{"compound": "Ga₂Se₅", "space_group": "C2/m", "method": "r²SCAN+rVV10", "remark": "has imaginary modes; without LO-TO splitting", "highest optical phonon frequency at Γ [1/cm]": 310}
{"compound": "Ti₅Si₃(101̄0) (P6₃/mcm) on GaF₃(011̄2) (R3̄c)", "method": "r²SCAN+rVV10 with HSE06 band edges", "remark": "this method failed a lab check: a barrier's change between two metals on one substrate", "ΦBn [eV]": 0.88, "ΦBp [eV]": 6.89}
{"compound": "TiTaMo₃", "space_group": "Fmm2", "system": "(110)-oriented surface, 10.4 Å thick", "method": "BEEF-vdW", "remark": "doubtful: the average over energy may be far from the value at the Fermi level itself, and can even change the other way", "electronic density of states near the Fermi level (within about 0.2 eV) [states/eV per atom]": 1.024}
{"compound": "CsNaTc₂O₈", "space_group": "R3̄m", "method": "hybrid DFT (HSE06)", "computed lowest direct bandgap [eV]": 5.00, "computed Eg (with SOC) [eV]": 4.95}
{"compound": "NbVIr2Sn2", "space_group": "Pm", "method": "DFT (r2SCAN)", "conduction-band effective mass normal to the (001) plane [m0]": 0.38, "effective electron mass in the b direction [m0]": 0.52, "conduction-band effective mass along a [m0]": 0.54}
{"compound": "WTiMo₂S₈", "space_group": "Imm2", "method": "SG4", "computed energy gap [eV]": 0.00}
{"compound": "GdY₂PtAu₂In₃", "space_group": "Amm2", "system": "Mössbauer hyperfine parameters of 155Gd", "method": "DFT (r2SCAN)", "Gd isomer shift relative to the SmPd₃ source [mm/s]": 0.40, "e²qQ for Gd [mm/s]": -1.66, "principal component of the electric field gradient at the gadolinium site [×10²¹ V/m²]": -3.78, "η of the EFG at Gd": 0.73}
{"compound": "Ti3IrS8", "space_group": "R-3m", "method": "r²SCAN+rVV10", "CIE L*": 66, "a* coordinate in CIELAB color space": -6, "b* coordinate in CIELAB colour space": 6, "C*": 9}
{"compound": "YPd₂Ag₃", "space_group": "P6/mmm", "method": "DFT (r2SCAN)", "ε2 at 3 eV excluding the intraband (Drude) term": 13, "ε2 at 5 eV excluding the intraband (Drude) term": 4.6}
{"compound": "TlFeO₂Br₂", "space_group": "Pmm2", "method": "r²SCAN+U+rVV10", "volume [Å³/atom]": 20.2}
{"compound": "Be2PoTe", "space_group": "I-42d", "system": "(110) surface", "method": "r²SCAN+rVV10", "surface semilocal ionization energy [eV]": 5.03, "surface electron affinity χ from a semilocal functional [eV]": 3.15}
{"compound": "SrRh₆Ga₁₂", "space_group": "R3̄m", "method": "DFT (r2SCAN)", "optical dielectric constant (real part, 633 nm)": -0.37, "ε2 at 633 nm": 20}
{"compound": "CeMn(AsO₄)₂", "space_group": "I4̄m2", "method": "r²SCAN+U", "net spin moment [μ_B/atom]": 0.00}
{"compound": "hexagonal Pd₂Si", "method": "DFT (r2SCAN)", "volume [Å³/atom]": 14.1, "experimental value": "volume 13.94 Å³/atom (diffraction)"}
{"compound": "Nd₂RuAl₃", "space_group": "P6₃/mmc", "method": "r²SCAN+rVV10", "spectral width of the hyperbolic region [eV]": 0.00, "chroma C*": 4, "lightness in CIE L*a*b* colour space": 78, "red–green coordinate a*": -1, "color coordinate b*": 3, "minimum plasma energy over polarizations [eV]": 2.61}
{"compound": "Ga₃Al₂P₅", "space_group": "Imm2", "system": "(010)-oriented surface, 9.6 Å thick", "method": "HSEsol", "computed smallest direct gap [eV]": 2.149}
{"compound": "Mn5Ru3", "space_group": "Cmmm", "method": "DFT (r2SCAN)", "450 nm reflectance [%]": 62, "550 nm reflectance [%]": 61, "633 nm reflectance [%]": 61, "650 nm reflectance [%]": 61}
{"compound": "YRhIrB₂", "space_group": "I4̄m2", "method": "DFT (r2SCAN)", "CIE L*": 71, "a* coordinate in CIELAB color space": 2, "b* coordinate in CIELAB colour space": 1, "C*": 2}
{"compound": "LaAuO", "space_group": "P4/nmm", "system": "conduction-band electrons", "method": "HSE06 with spin–orbit coupling", "(PF/τ)_max (300 K) [×10¹⁰ W/(m K² s)]": 18, "(PF/τ)_max (600 K) [×10¹⁰ W/(m K² s)]": 35, "(PF/τ)_max (900 K) [×10¹⁰ W/(m K² s)]": 47}
{"compound": "BaIn₂Te₄", "space_group": "Cccm", "method": "r²SCAN+rVV10", "rms displacement u_rms of Te along [100] at T = 298 K [Å]": 0.129, "rms vibrational amplitude of Te in the b direction at 298 K [Å]": 0.130, "rms vibrational amplitude of tellurium in the c direction at 298 K [Å]": 0.128}
{"compound": "Pd₂Cu₄Au₃", "space_group": "C2/m", "method": "DFT (r2SCAN)", "ε2 at 3 eV excluding the intraband (Drude) term": 8.9, "ε2 at 5 eV excluding the intraband (Drude) term": 5.3}
{"compound": "Ba₂V₂O₅", "space_group": "P4/mmm", "method": "DFT (r2SCAN)", "ΔHf [eV/atom]": -2.70}
{"compound": "CaCrH5", "space_group": "Pnma", "method": "DFT (r2SCAN)", "effective mass of holes in the a direction [m0]": 1.1, "hole effective mass along the c axis [m0]": 1.5, "hole effective mass along b [m0]": 3.6}
{"compound": "Y3MnO6", "space_group": "P2/c", "method": "r²SCAN+U", "computed energy gap [eV]": 2.88}
{"compound": "film of Pa(110) (I4/mmm) on PbSe(111) (Fm3̄m)", "method": "r²SCAN+rVV10", "shortest film–substrate distance [Å]": 2.81}
{"compound": "NaBH₄", "space_group": "P4₂/nmc", "system": "Liᵢ defect", "method": "r²SCAN with HSE06 band edges", "remark": "further charges may be stable", "no. of unpaired electrons for defect charge +1": 0.00, "no. of unpaired electrons for defect charge 0": 1}
{"compound": "Y2NiCd", "space_group": "P21/m", "method": "DFT (r2SCAN)", "electronic density of states near the Fermi level (within about 0.2 eV) [states/eV per atom]": 0.750}
{"compound": "Al₅N₂Sb₃", "space_group": "Imm2", "method": "PET-OMat-S (machine-learned potential)", "remark": "without LO-TO splitting", "highest optical phonon frequency at Γ [1/cm]": 630}
{"compound": "Cu₂ReCl₆", "space_group": "R3̄", "method": "r²SCAN+rVV10", "E_above_hull [meV atom⁻¹]": 26, "cohesion energy [eV/atom]": 3.48, "mass density [g/cc]": 4.59, "spin-orbit-corrected formation energy per atom [eV/atom]": -0.790}
{"compound": "KSbO2", "space_group": "C2/c", "system": "at 300 K", "method": "DFT (r2SCAN)", "ω at 50% κph accumulation (100 nm grains) [1/cm]": 51, "ω at 90% κph accumulation (100 nm grains) [1/cm]": 370}
{"compound": "CrNi₂Zn", "space_group": "P4/mmm", "method": "DFT (r2SCAN)", "chromium 3d density of states at the Fermi energy per eV per chromium atom": 0.90, "nickel 3d density of states at the Fermi energy per eV per nickel atom": 0.80, "zinc 3d density of states at the Fermi energy per eV per zinc atom": 0.009}
{"compound": "Cr₃IrN", "space_group": "Pm3̄m", "system": "(110)-oriented surface, 2 Cr termination above CrIrN", "method": "DFT (r2SCAN)", "E_vac − EF [eV]": 4.36}